Computed values

Compound; Space group; System; lab value; Theory; Remark; Result
Al3N2P; Imm2; -; -; PET-OMAD-S (machine-learned potential); -; lowest ω_opt(Γ) (< 0 if imaginary) 203.0 cm-1
α-Sb2Te3; -; -; volume 31.24 Å³/atom (diffraction); vdW-DF3-opt2; -; atomic volume 33 Å3/atom
KHCl2; R-3m; -; -; DD-r2SCANH; -; DD-r2SCANH minimum direct gap minus fundamental gap 0.00 eV
marcasite-type RuAs2; -; uniaxial strain ∥ [010]: -0.75%; -; r2SCAN meta-GGA; -; average electron effective mass 0.75 m_0
ceria (CeO2); Fm-3m; +1.5% biaxial strain in the (001) plane, other dimensions held; -; WC; -; "elastic strain energy 7.956 meV per atom; mean in-plane stress (negative in compression) 6.559 GPa"
ZnAlCl4; P-3; -; -; r2SCAN meta-GGA; -; "theoretical density 2.31 g cm⁻³; signed distance to the hull of all other phases (positive above) 21 meV per atom; cohesive energy of the solid 3.22 eV/atom"
Cu3TaS4; I-42m; -; -; DFT (PBEsol); -; enthalpy of formation -0.6 eV/atom
VB2; P6/mmm; on the lattice of TaB2; -; DFT (PBEsol); without LO-TO splitting; highest Γ-point phonon frequency 802 cm-1